1. hexagonal CmNi2Pt3 (P6/mmm, no. 191): DFT-r2SCAN site moments (Cm) 6.84 μB, site moments (Ni) -0.07 μB
2. hexagonal PbTe (P63/mmc, no. 194): r²SCAN+rVV10 hole mass (in the ab plane) 0.53 m_e, hole mass (along c) 0.22 m_e; vs lab value: PbTe (halite, Fm-3m): hole mass 0.14 m_e (density-of-states), hole mass 0.2 m_e (300 K)
3. hexagonal perovskite Ba5Ta4O15, C at the O position, site multiplicity 3, Wyckoff letter e, coordinates 0.5 0 0: r²SCAN with HSE06 band edges (remark: further charges may be stable) transition level above valence band (-1/-2) 2.63 eV, transition level below conduction band (-1/-2) 1.90 eV
4. rhombohedral Cs4SrMg3F12 (R-3m, no. 166): r²SCAN+SOC valence spin splitting 0.00 meV, valence spin splitting coefficient α 0.00 eV Å, conduction spin splitting 0.00 meV, conduction spin splitting coefficient α 0.00 eV Å
5. 2H-CuAlO2 (P63/mmc, no. 194), -3.6% (11-20) biaxial strain: DFT-PBEsol lowest optical phonon at the zone centre (negative if imaginary) 43.62 cm⁻¹, mean electronic relative permittivity 5.770, long-wavelength refractive index (mean over directions) 2.402; vs lab value: unstrained CuAlO2 (R-3m): electronic permittivity 3.6 (single crystal, along c, refractive index from interference fringes)
6. tetragonal Pd9Zn2In (P4/mmm, no. 123): DFT-r2SCAN (remark: metallic, and in good metals electrons carry most of the heat) bulk over shear modulus 5.17, longitudinal sound speed 4.35 km/s, transverse sound speed 1.71 km/s, mean sound speed 1.93 km/s, Debye temperature 233 K, minimum lattice thermal conductivity 0.71 W/(m K)
7. cubic ScAuGe (F-43m, no. 216): GLLB-SC theoretical smallest direct gap 0.603 eV
8. Hf2AuIn (P4/mmm): DFT-r2SCAN field gradient Vzz (Hf) 12.2 ×10²¹ V/m², field gradient's asymmetry (Hf) 0.00, quadrupole coupling size (Hf) 992 MHz, highest NQR line (Hf) 212 MHz, field gradient Vzz (In) -13.9 ×10²¹ V/m², field gradient's asymmetry (In) 0.00
9. tetragonal Cu2GaAlTe4(101) (I-4, no. 82): DFT-r2SCAN surface energy 0.41 J/m2
10. rhombohedral NaLi3Au4Br8 (R-3m, no. 166), +2.4% (0001) biaxial strain: DFT-HSE06 theoretical band gap 4.06 eV
11. cubic gallium antimonide (110) with a cubic actinium dihydride (110) overlayer: r²SCAN+rVV10 shortest distance across 2.97 Å, interface dipole -2.31 eV
12. tetragonal VIr4Ga3 (I4/mmm, no. 139): DFT-r2SCAN site moments (V) 0.20 μB
13. monoclinic Cs2InGaTeS3 (Cm, no. 8): DFT-HSE06 theoretical least direct gap 3.36 eV
14. tetragonal MgIr4NiGa2 (P4/mmm, no. 123), neutral Ga vacancy (site 2 of 2), simulation box of 32 atoms: DFT-PBEsol density of states within about 0.4 eV of the Fermi level 0.716 states/eV per atom, spin polarisation near the Fermi level 0.98 %, net spin moment of the cell 4.37 μB, largest spin moment on one atom 0.583 μB
15. monoclinic Cd5ZnS2Se4 (Cm, no. 8), Sb at the Se position (site 3 of 4), on 1 of 12 sublattice sites: DFT-PBEsol substitution energy 2.34 eV
16. monoclinic La3Au8Al3 (C2/m, no. 12): anisotropic Eliashberg theory in r²SCAN superconducting temperature by anisotropic Eliashberg theory in r2SCAN 0.7 K
17. rhombohedral Tl2RaO2 (R-3m, no. 166): r²SCAN+rVV10 shifted to the HSE06 gap refractive index at long wavelengths 2.59, electronic permittivity 6.71, refractive index at 589 nm 2.89, birefringence at long wavelengths 0.082, birefringence at 589 nm 0.185, onset of direct absorption at 1 per μm 2.33 eV
18. BaCa2Sb2 (P-3m1): r²SCAN and r²SCAN+rVV10 highest polar longitudinal frequency 206 cm-1
19. Ga3BP3Bi (Amm2): r²SCAN+D3(BJ) lowest optical phonon at the zone centre (negative if imaginary) 66.89 cm⁻¹
20. monoclinic SrBi (C2/m, no. 12): r²SCAN+rVV10 interband ε2 (0.5 eV) 4.9, interband ε2 (0.75 eV) 4.6, interband ε2 (1 eV) 5.9, interband ε2 (1.25 eV) 6.1, interband ε2 (1.5 eV) 5.5, interband ε2 (2 eV) 11
21. tetragonal LaTiNbIr2 (I-4m2, no. 119): DFT-r2SCAN mean Bader basin volume (La) 21.9 Å³, mean Bader basin volume (Ti) 10.8 Å³, mean Bader basin volume (Nb) 15.4 Å³, mean Bader basin volume (Ir) 27.5 Å³
22. Ba3Sb2S7 (C2/c): DFT-HSE06 theoretical least direct gap 2.84 eV, theoretical band gap with spin-orbit coupling 2.76 eV, theoretical least direct gap with spin-orbit coupling 2.83 eV
23. monoclinic Ca2Mg6Zn (C2/m, no. 12): DFT-r2SCAN permittivity at 633 nm (ε1) -17, permittivity at 633 nm (ε2) 10
24. orthorhombic CuMoO4 (Cmcm, no. 63): DFT-HSE06 sizes of the largest moments within atomic spheres (Cu) 0.78 μB